First-principles data

Calculations on AlAuCl₄ in P4̄2c with the Bethe-Salpeter equation (on r2SCAN's bands) yield a S1 exciton binding energy (BSE) of 1.173 eV, an energy of the first bright exciton relative to the lowest singlet exciton of 0.000 meV, a total oscillator strength f_tot of the first bright exciton of 0.97 per nm³, a polarization-maximized oscillator strength of the lowest bright excitonic transition of 1.4 per nm³ and a singlet–triplet energy gap ΔEST of 719.8 meV. Calculations on Sb2SeCl in R-3m (temperature: 300, doping: 20) with r²SCAN yield a computed signed energy gap Eg including SOC (negative for overlapping bands) of 0.02 eV. Calculations on LiNaB₂O₄ in P1̄ with r²SCAN yield a computed smallest direct band-gap energy Eg,dir of 5.68 eV. Calculations on CdZn5S4Se2 in Cm with MACE-MPA-0+D3(BJ) (machine-learned potential) yield a compression modulus of 70 GPa. Calculations on Be₂H₄NBr in C2 with r2SCAN+rVV10 yield a formation energy from the elements of -0.56 eV atom⁻¹. With PBEsol, we obtain for HfPd2Si2 in I4/mmm a density ρ of 9.664 g cm⁻³, a mean nearest-neighbour (NN) spacing of 2.456 Å, a lattice parameter a of 3.885 Å, a c-axis lattice parameter of 10.19 Å and a mean bond length between the Pd site and its 4 nearest neighbours of 2.408 Å. With r²SCAN, we obtain for SnIr₂BaGe in P4/nmm a G of 39 GPa and an E-modulus of 99 GPa. With Boltzmann transport with scattering in proportion to the density of states (r2SCAN's bands fitted to HSE06's, without spin-orbit coupling), we obtain for sulvanite-type Cu3TaSe4 in P-43m (temperature: 300, bands: hse06, doping: 19) a S (ne = 10¹⁹ cm⁻³, T = 300 K, τ⁻¹ ∝ DOS) of -368 uV/K and a Seebeck coefficient at 300 K and a hole concentration of 10¹⁹ cm⁻³ (scattering rate proportional to the DOS) of 324 uV/K. With PBE+D3(BJ), we obtain for a free-standing 2D crystal of MoSeTe (bilayer, parallel stacking, Te over Se) a bilayer binding energy of 0.365 J m-2. With r²SCAN, we obtain for Pt₈Ti in I4/mmm a computed electronic band gap of 0.00 eV. Calculations on IrOBr₂ in Immm with vdW-DF3-opt2 yield an average volume per atom of 20.7 A^3/atom. With PBEsol, we obtain for ScGa3N4 in Cm a computed electronic band gap of 2.14 eV. In experiments on AuCsTe (Pmma), the volume is 39.55 Å³/atom (diffraction). Calculations on AuCsTe in Pmma with r²SCAN yield an average volume per atom of 41.0 A^3/atom. Measurements on NaCl (Fm-3m) find a band gap of 8.5 eV (NaCl structure, approximate value). Calculations on rock salt NaCl in Fm3̄m with HSE06@PBE yield a computed electronic band gap of 6.47 eV. Calculations on Cs2Br3Cl3 in P21/m with an optimally tuned hybrid (PBE-based, with a spin-orbit correction) yield a min. direct gap minus Eg (optimally tuned hybrid DFT) of 0.02 eV. When ZnSe (F-43m) at ambient pressure is measured, the bulk modulus is 61.8 GPa. Calculations on zinc blende ZnSe in F4̄3m (under 3 GPa) with PBEsol yield a compression modulus of 79 GPa. With r2SCAN+rVV10, we obtain for SnAl₂PdBa in P4/nmm an average volume per atom of 23.7 A^3/atom. With PET-OMat-S (machine-learned potential), we obtain for CrW₂NbAs₂ in P4mm a Hill shear modulus of 100.9 GPa, a Young's modulus (Voigt–Reuss–Hill average) of 249.2 GPa, a C11 of 314.3 GPa, a C12 of 142.8 GPa, a C13 of 67.53 GPa and a C33 of 251.6 GPa. Calculations on MgBaS₂ in R3̄m with r2SCAN+rVV10 yield a net spin moment of 0.00 μB/atom. In experiments on Li2CN2 (I4/mmm) at ambient pressure, the volume is 11.78 Å³/atom (diffraction). With rSCAN, we obtain for Li2CN2 in I4/mmm (at 3 GPa) an average volume per atom of 11.1 A^3/atom. With r²SCAN, we obtain for Eu₂PBr in R3̄m a max. atomic moment of 6.81 μ_B, a μ0M of 1.40 T, an abs(P(EF)) of 100 % and a FM stabilisation energy against the most favourable competing order of 6 meV per magnetic atom. With Boltzmann equation in r2SCAN, we obtain for Nb₂CaO₄ in Pbcm (temperature: 300) a κl,avg (300 K, phonon BTE, r2SCAN) of 25.09 W m-1 K-1, a lattice thermal conductivity along the least conductive direction at 300 K (r2SCAN) of 10.65 W m-1 K-1, a ratio of the largest to the smallest principal lattice thermal conductivity at 300 K calculated with r2SCAN of 3.1, a mean fractional phonon linewidth ⟨Γ/ω⟩ at T = 300 K from r²SCAN of 0.5 % and a fractional contribution of intermode tunnelling to κph at T = 300 K from the phonon Boltzmann equation in r2SCAN of 1 %. Calculations on Pt₄B in R3c with r²SCAN yield a density ρ of 18.59 g cm⁻³, a formation energy with respect to competing phases of 66 meV per atom, a cohesive energy of 5.91 eV atom⁻¹ and a density of states at the Fermi energy of 0.64 per eV per atom. Calculations on tetragonal spinel Rh₂CuO₄ (double counting: following, kelvin: 600) with PBEsol+DMFT at 600 K yield a percentage of magnetic-ion-derived states at the poorer edge of the DMFT gap Eg, reported as 0 if Eg is zero or set by a wide band of 0.0 %. With r²SCAN, we obtain for ReMnSr₂O₆ in C2/m a formation energy from the elements of -2.45 eV atom⁻¹. With r²SCAN, we obtain for huntite-type GAB a formation energy from the elements of -3.07 eV atom⁻¹. With HSE06, we obtain for MgAl2H8 in C2 a computed smallest direct band-gap energy Eg,dir of 4.66 eV. Calculations on Pd₂LuSi in Pnma with r²SCAN yield a formation energy from the elements of -0.99 eV atom⁻¹. With PBE, we obtain for EuSr₂I₄Cl₂ in C2/c a density ρ of 3.41 g cm⁻³, a formation energy with respect to competing phases of 19 meV per atom and a cohesive energy of 3.43 eV atom⁻¹. Calculations on Rb₂TiF₆ (rubidium hexafluorotitanate) in P3̄m1 with r²SCAN (remark: without LO-TO splitting) yield a highest phonon wavenumber at q = 0 (without LO–TO splitting) of 596 1/cm. With PBEsol, we obtain for LuCuSn in P63mc a formation energy from the elements of -0.58 eV atom⁻¹. With r²SCAN, we obtain for Cu₁₃Ba in Fm3̄c a net spin moment of 0.00 μB/atom.